DFT results

DFT-r2SCAN run on hafnium titanate [I41/amd, tetragonal] finished: formation energy = -3.51 eV/atom; vs expt.: HfTiO4 (orthorhombic alpha-PbO2 type, disordered, Pbcn): formation enthalpy -2034 kJ/mol (powder, 298 K, oxide-melt solution calorimetry with tabulated oxide enthalpies)
DFT-PBEsol run on elemental gallium [Cmce, orthorhombic], at 10 GPa finished: lowest optical phonon at the zone centre (negative if imaginary) = 85.76 cm⁻¹, electron-phonon coupling constant λ = 0.313, electrons' mean free path at 300 K = 18.04 nm; vs expt.: Ga (Cmce) at ambient pressure: electron–phonon coupling constant 0.4
r2SCAN with spin-orbit coupling run on BaGaSiH [P3m1, trigonal] finished: share of the conduction edge's spins on one axis in r2SCAN = 99 %, spin splitting at the conduction edge in r2SCAN = 5 meV, spin splitting at the valence edge in r2SCAN = 9 meV, Rashba coefficient of the conduction edge in r2SCAN = 0.31 eV Å, valley splitting of the valence edge in r2SCAN = 0.000 meV
DFT-r2SCAN run on La2CrO6 [C2/c] finished: mean lattice thermal conductivity with one isotope of each element at 300 K by the Boltzmann equation in r2SCAN = 2.01 W/(m K), share of the heat-carrying phonons' scattering that is by four-phonon collisions at 300 K by the Boltzmann equation in r2SCAN = 24 %
DFT-PBE run on ZnSiN2 [I-42d] finished: bulk modulus = 196 GPa
HSE06, with the vacuum from r2SCAN+rVV10 run on UO2(SeO4) [P21/c], (001) surface finished: surface ionisation energy by HSE06 = 9.76 eV, surface electron affinity by HSE06 at the most stable face = 5.17 eV
PET-OMat-S (machine-learned potential) run on Ti3W3Al2 [R32] finished: lowest optical phonon at the zone centre (negative if imaginary) = 74.30 cm⁻¹
r2SCAN+U run on tripotassium hexafluorocobaltate [P-1, triclinic] finished: density = 3.02 g/cm³, energy above competing phases = -11 meV/atom; vs expt.: K3CoF6 (cubic, Fm-3m): density 3.11 g/cm³
WC run on HfZrN2 [P-6m2, hexagonal] finished: calculated band gap = 0.00 eV
DFT (LDA) run on L10 PdAu finished: elastic constant C33 = 230.5 GPa, elastic constant C44 = 91.75 GPa, Drude plasma energy (mean over directions) = 6.620 eV, Drude plasma energy (in the basal plane) = 6.791 eV, Drude plasma energy (along c) = 6.266 eV, resistivity times mean free path, ρλ (mean over directions) = 8.919 10⁻¹⁶ Ω m²
DFT-HSE06 run on NaLaSe2 [R-3m, rhombohedral] finished: calculated band gap = 2.87 eV
DFT-HSE06 run on antifluorite Li2Se [Fm-3m] finished: calculated least direct gap = 4.44 eV